Simulation summary

Compound; Space group; Case; Theory; Remark; Result; measured
Ti2NiB2; P4/mbm; Fe substituting for Ni, 1 in 8; r²SCAN; -; density of states within about 0.4 eV of the Fermi level 0.563 states/eV per atom; -
W₅Mo₇; P2/m; neutral C interstitial defect, supercell size: 24 atoms; PBEsol; -; density of states within about 0.4 eV of the Fermi level 0.617 states/eV per atom; -
Pd2Cu13; P-1; -; r²SCAN; -; density of states within about 0.4 eV of the Fermi level 0.309 states/eV per atom; -
Ti₂PBi; P6₃/mmc; neutral Bi antisite on the P site, supercell size: 32 atoms; PBEsol; -; density of states within about 0.4 eV of the Fermi level 0.532 states/eV per atom; -
W₂SiGe₃; Amm2; -; HSE06; -; "density of states within about 0.4 eV of the Fermi level 0.123 states/eV per atom; shear modulus (Hill average) 179.1 GPa; Young's modulus (Hill average) 418.2 GPa; Poisson's ratio (Hill average) 0.167; longitudinal speed of sound in a polycrystal 6.196 km/s; transverse speed of sound in a polycrystal 3.916 km/s"; -
YZrSb; I4/mmm; neutral Y vacancy, 30-atom cell; LDA; -; density of states within about 0.4 eV of the Fermi level 0.946 states/eV per atom; -
La₄Pt₃Cu; Pmm2; Pd-on-Pt substitution (site 3 of 3), 1 out of 12; HSE03; -; density of states within about 0.4 eV of the Fermi level 0.712 states/eV per atom; -
TiCoGe; Cmc21; -; optB88-vdW; -; density of states within about 0.4 eV of the Fermi level 0.854 states/eV per atom; -
GeS; Amm2; Sb substituting for Ge (4-fold site), 1 in 12; HSE06; -; density of states within about 0.4 eV of the Fermi level 0.131 states/eV per atom; -
Zr2TiSe3Te3; P3m1; As substituting for Se (site 3 of 3), 1 in 12; r²SCAN; doubtful: the average over energy may be far from the value at the Fermi level itself, and can even change the other way; density of states within about 0.4 eV of the Fermi level 0.253 states/eV per atom; -
PdPt₃Se₈; R3̄; -; v2-sregTM; -; density of states within about 0.4 eV of the Fermi level 0.630 states/eV per atom; -
TaWNi; Ima2; -; HISS; -; "density of states within about 0.4 eV of the Fermi level 0.427 states/eV per atom; shear modulus (Hill average) 153.4 GPa; Young's modulus (Hill average) 391.3 GPa; highest zone-centre vibration of the computed cell 385.8 cm⁻¹; Poisson's ratio (Hill average) 0.275; longitudinal speed of sound in a polycrystal 5.537 km/s"; -
TiAu₈; I4/mmm; -; HSE06; -; density of states within about 0.4 eV of the Fermi level 0.493 states/eV per atom; -
NbMo2Pt2Al6; Cm; -; HSE06; doubtful: this method may have relaxed the cell to another structure than the given one; density of states within about 0.4 eV of the Fermi level 0.375 states/eV per atom; -
MgIn5O8; F-43m; -; HSE06; -; density of states within about 0.4 eV of the Fermi level 0.069 states/eV per atom; -
La₂NiO₄; Cmce; -; r²SCAN; -; "density of states within about 0.4 eV of the Fermi level 0.055 states/eV per atom; spin polarisation near the Fermi level -79.85 %; largest spin moment on one atom 1.659 μB"; ordered moment = 1.7 μB (for Ni, roughly, by neutron diffraction)
Al₈C₃N₄; R3̄m; -; HSE12s; -; density of states within about 0.4 eV of the Fermi level 0.065 states/eV per atom; -
zirconium trialuminide; C2/m; Sc-on-Zr substitution, 1 out of 8; rev-vdW-DF2; -; density of states within about 0.4 eV of the Fermi level 0.262 states/eV per atom; -
MgSc₂Al₉; P4/mmm; W-on-Sc substitution, 1 out of 8; HISS; -; density of states within about 0.4 eV of the Fermi level 0.311 states/eV per atom; -
MnPd₄; P1̄; under uniaxial strain of -0.5% in the [010] direction; PBEsol; -; "density of states within about 0.4 eV of the Fermi level 1.086 states/eV per atom; largest spin moment on one atom 3.807 μB; energy relative to the unstrained cell 0.196 meV/atom; uniaxial stress, positive in tension -0.887 GPa"; -
copper germanium selenide; P31m; -; PBEsol; -; "density of states within about 0.4 eV of the Fermi level 0.458 states/eV per atom; elastic constant C11 80.55 GPa; elastic constant C12 74.78 GPa; elastic constant C13 45.30 GPa; elastic constant C33 120.5 GPa; elastic constant C44 12.28 GPa"; -
MgIrRhAl; F4̄3m; -; rev-vdW-DF2; -; density of states within about 0.4 eV of the Fermi level 0.317 states/eV per atom; -
Hf₄ZnInC₂; P6̄m2; neutral Zn antisite on the Hf site (site 1 of 2), supercell size: 32 atoms; BEEF-vdW; -; density of states within about 0.4 eV of the Fermi level 0.513 states/eV per atom; -
hexagonal MnCoGe; -; Ga-on-Ge substitution, 1 out of 12; r²SCAN; -; "density of states within about 0.4 eV of the Fermi level 0.478 states/eV per atom; spin polarisation near the Fermi level -6.80 %; net spin moment of the cell 51.58 μB; largest spin moment on one atom 3.646 μB"; -